First-principles data

| crystal | space group | case | method | remark | E$_f$ [eV/atom] | experiment |
|---|---|---|---|---|---|---|
| cubic Pb$_2$CoNbO$_6$ | Fm$\bar{3}$m, cubic | - | RPA@r²SCAN | - | -1.77 | - |
| Sc3CoIn3Sn2 | P-62m | - | DFT-r2SCAN | - | -0.43 | - |
| rhombohedral Hf$_2$NbN$_2$ | R3m, rhombohedral | - | DFT-r2SCAN | - | -1.25 | - |
| tetragonal Pb$_3$Hg$_2$S$_4$Se | I$\bar{4}$m2, tetragonal | - | revTPSS | doubtful: it includes the strain energy of another functional's geometry | -0.20 | - |
| K3PS4 | Pnma | - | r²SCAN+rVV10 | - | -1.20 | - |
| cubic Ba$_3$Ta$_4$O$_{12}$ | Im$\bar{3}$m, cubic | - | DFT-HSE06 | - | -3.01 | - |
| Sc2MnPt9 | P4/mmm | - | DFT-r2SCAN | - | -0.91 | - |
| monoclinic Tl$_2$LaNpSe$_4$ | P2/m, monoclinic | - | r²SCAN+rVV10 | - | -1.50 | - |
| Po$_3$Bi$_2$ | - | two-dimensional structure | rev-vdW-DF2 | - | -0.04 | - |
| ScInS2 | P63/mmc | - | AM05 | doubtful: it includes the strain energy of another functional's geometry | -1.34 | - |
| BaPbSn2Cl8 | P-1 | - | r²SCAN+rVV10 | - | -1.66 | - |
| orthorhombic lithium selenoindate | Pna2$_1$, orthorhombic | - | r²SCAN+rVV10 | - | -1.03 | - |
| orthorhombic BaGdO$_3$ | Imma, orthorhombic | - | DFT-r2SCAN | - | -2.94 | - |
| foordite tin niobate | - | - | DFT-HSE06 | - | -2.43 | - |
| tetragonal K$_2$NaIrO$_4$ | I$\bar{4}$, tetragonal | - | DFT-r2SCAN | - | -1.33 | - |
| monoclinic CuSc$_2$Te$_2$F$_4$ | C2/m, monoclinic | - | r²SCAN+rVV10 | - | -2.77 | - |
| Hf2Pt2Se7Te | P3m1 | - | rVV10 | - | -0.79 | - |
| orthorhombic Y$_3$Au$_5$Al$_6$ | Pmmn, orthorhombic | - | DFT-r2SCAN | - | -0.77 | - |
| rhombohedral Cs$_2$TlScBr$_6$ | R$\bar{3}$, rhombohedral | - | r²SCAN+rVV10 | - | -1.83 | - |
| Na2Ti3O7 | P21/m | - | HSE06+D3 | - | -2.92 | formation enthalpy -3482 kJ/mol, or -3.007 eV/atom (298 K, Kubaschewski's thermochemical tables) |
| tetragonal CdHg$_4$Se$_4$Te | I$\bar{4}$m2, tetragonal | - | PET-OMat-S (machine-learned potential) | - | -0.27 | - |
| tetragonal Cd$_2$GeSiP$_4$ | I$\bar{4}$, tetragonal | - | SevenNet-l3i5 (machine-learned potential) | - | -0.17 | - |
| Zr2AuAg | P4/mmm | - | DFT-r2SCAN | - | -0.26 | - |
| cubic SrCu$_4$F$_{12}$ | Im$\bar{3}$, cubic | - | DFT-r2SCAN | - | -2.19 | - |